DFT (r2SCAN) run on Pd₅CuGe in C2/c, monoclinic finished: heat of formation = -0.26 eV atom⁻¹
mBEEF run on CsClF2 in R-3m, I substituting for Cl, 1 in 8 (remark: doubtful: it includes the strain energy of another functional's geometry) finished: substitutional energy = -1.01 eV
r2SCAN+U+rVV10 run on TlMo₂O₂Cl₇ in Pmmn, orthorhombic finished: electric field gradient Vzz at Tl = 1.76 ×10²¹ V/m², electric field gradient asymmetry η at the thallium nucleus = 0.09, electric field gradient Vzz at Mo = 4.11 ×10²¹ V/m², electric field gradient asymmetry η at the molybdenum nucleus = 0.47, Mo NQCC (absolute value) = 2.19 MHz, maximum molybdenum nuclear quadrupole resonance (NQR) frequency = 0.630 MHz
DFT (r2SCAN) run on BeTe in F-43m (remark: without LO-TO splitting) finished: highest-frequency Γ mode without LO–TO splitting = 456 cm⁻¹; vs experimental value: BeTe (F-43m): highest zone-centre phonon 461 cm⁻¹ (film, Raman scattering)
DFT (r2SCAN) run on RbNaGeO₃ in Pna2₁, orthorhombic finished: average Bader charge of Rb = 0.85 e, average Bader charge of Na = 0.88 e, average Bader charge of Ge = 2.39 e, average Bader charge of O = -1.37 e
r2SCAN+D3(BJ) run on InSbS₄ in P2/m, monoclinic, uniaxial strain ε = -1% along [010] (remark: without LO-TO splitting) finished: highest-frequency Γ mode without LO–TO splitting = 347 cm⁻¹
r2SCAN+rVV10 with HSE06 band edges run on Ag₂SnTeS₂ in Imm2, orthorhombic, vacant Te site finished: unpaired electron count at charge 0 = 0.00, unpaired electron count at charge -1 = 1
hybrid DFT (HSE06) run on PbPdNpO₆ in P-31c, trigonal finished: calculated minimum direct band gap = 2.36 eV
DFT (r2SCAN) run on Nb₆Mo₅Al in C2/m, monoclinic, neutral vacant Nb site (next to 1 Al, 7 Mo and 6 Nb), 24-atom supercell finished: mean radial displacement of the defect's first coordination shell (positive outward) = -0.020 Å, max. displacement of host atoms = 0.088 Å
DFT (r2SCAN) run on LaYAsSb in R3m, rhombohedral finished: lattice parameter a = 4.374 Å, cell length c = 21.56 Å, theoretical density = 5.920 g/cm^3, average nearest-neighbor distance = 3.042 Å
DFT (r2SCAN) run on Ta3Ru4Zn in P4/mmm, 99Ru Mössbauer spectrum finished: δ(Ru) relative to metallic Ru = -0.16 mm/s, Ru quadrupole interaction eQV_zz = 0.09 mm/s, electric field gradient Vzz at Ru = 1.21 ×10²¹ V/m², electric field gradient asymmetry η at the ruthenium nucleus = 0.37
r2SCAN+U run on AgMoO(PO₄) in C2/c, monoclinic finished: total magnetic moment per atom = 0.00 μB per atom
DFT (r2SCAN) run on Cs2Mo2O7 in P-1, (010) surface finished: surface energy = 0.20 J m⁻²
r2SCAN+D3(BJ) run on C₆H₄INO in P2₁, monoclinic (remark: doubtful) finished: electron band mass = 2.54 m₀
r2SCAN shifted to the HSE06 gap + SOC run on Au₄AtCl₃ in Cmm2, orthorhombic finished: refractive index along the a axis at 589 nm = 2.81, refractive index nb at 589 nm = 2.81, RI at 589 nm (along c) = 2.61
r2SCAN+rVV10 run on B₆₉N₃₁ glass (density 2.935 g/cm³) (remark: a learned potential made the glass) finished: Young's modulus (Y) = 525.358 GPa, mean coordination number = 4.517, average bond length = 1.655 Å, per-atom formation energy = -0.430 eV atom⁻¹, hydrostatic pressure = 5.479 GPa
r2SCAN+U run on CrTiF6 in P-1 finished: C11 = 65.8 GPa, C12 = -14.4 GPa, C13 = 28.2 GPa, C22 = 68.2 GPa, C23 = 33.8 GPa, C33 = 111 GPa
DFT (r2SCAN) run on NbMo₂CrN₄ in P3m1, trigonal finished: reflectivity R(λ = 589 nm) = 56.84 %, index of refraction n for 589 nm light = 2.613, k (589 nm) = 3.341, index of refraction n for 193 nm light = 2.111, k (193 nm) = 1.636
optB88-vdW run on WO2 in R3m finished: frequency of the lowest Γ-point optical mode (negative values denote imaginary frequencies) = 485.1 cm⁻¹
r2SCAN+rVV10 run on ErSCl in Pmmn, orthorhombic finished: heat of formation = -2.55 eV atom⁻¹
DFT (r2SCAN) run on LuMoO4Br in P-1 finished: Froehlich coupling parameter of the electron polaron = 4.16, polaron binding energy E_pol (electron) = 189 meV, electron-polaron mass m_pol = 5.1 m₀, mean LO phonon frequency ωLO = 43 meV
r2SCAN+U run on Sr3Mn2O6 in R-3c finished: hydrostatic pressure coefficient of the energy gap = 1.1 meV/GPa, calculated band gap volume deformation potential = -0.13 eV, calculated volume deformation potential of the minimum direct band gap = 3.81 eV, fractional change in magnetic moment per fractional change in volume = 0.26, bulk modulus (K) = 121 GPa
DFT (r2SCAN) run on ScInS3 in Cmc21 (remark: doubtful: it includes the strain energy of another functional's geometry) finished: heat of formation = -1.44 eV atom⁻¹
DFT (r2SCAN) run on Mg(IO₃)₂ (magnesium iodate) in P2₁, monoclinic finished: C11 = 101 GPa, C12 = 19.5 GPa, C13 = 23.0 GPa, C22 = 26.9 GPa, C23 = 29.0 GPa, C33 = 102 GPa
DFT (r2SCAN) run on BaNi2Zn3 in Cmcm finished: ε2^inter(3 eV) = 10, ε2^inter(5 eV) = 5.8
DFT (r2SCAN) run on Cs₂Mg(SeO₄)₂·6H₂O Tutton's salt finished: electron band mass = 0.63 m₀
DFT (r2SCAN) run on Rb₂Li₂PbO₄ in C2/m, monoclinic finished: conduction-band density-of-states effective mass = 0.49 m₀, conduction-band effective DOS at 300 K = 8.5e+18 cm^-3, gap to the next-higher conduction band = 3.64 eV, effective mass of holes = 3.3 m₀, hole DOS effective mass = 3.4 m₀, effective density of states for holes at T = 300 K = 1.5e+20 cm^-3
DFT (r2SCAN) run on Ag3Zn8Ga2 in R-3m finished: electric field gradient Vzz at Ga = -8.65 ×10²¹ V/m², electric field gradient asymmetry η at the gallium nucleus = 0.00, Ga NQCC (absolute value) = 35.8 MHz, maximum gallium nuclear quadrupole resonance (NQR) frequency = 17.9 MHz
DFT (r2SCAN) run on Zr₅Co₄Ni in P4/mmm, tetragonal finished: energy cost of the most favourable interchange of two atoms of different species = 0.13 eV
DFT (r2SCAN) run on Cu₂U₃S₇ in P6₃, hexagonal finished: effective density of states for holes at T = 300 K = 8.8e+19 cm^-3, splitting between the top valence band and the next same-spin band = 0.00 eV, separation of the valence-band edges of the two spin channels = 0.21 eV
r2SCAN+U run on Ni2FeAsO6 in R3, at 600 K finished: phonon frequency at 50% of cumulative κ_lat (grain size 100 nm) = 108 cm⁻¹, phonon frequency at 90% of cumulative κ_lat (grain size 100 nm) = 224 cm⁻¹
DFT (r2SCAN) run on ScCuAs₂ in P4/nmm, tetragonal (remark: metallic, and in good metals electrons carry most of the heat) finished: Pugh's ductility index (B/G) = 1.96, speed of longitudinal sound waves = 5.21 km s⁻¹, speed of sound (transverse waves) = 2.87 km s⁻¹, average acoustic velocity = 3.20 km s⁻¹, Debye temperature θD = 371 K, minimum phonon thermal conductivity = 0.93 W m-1 K-1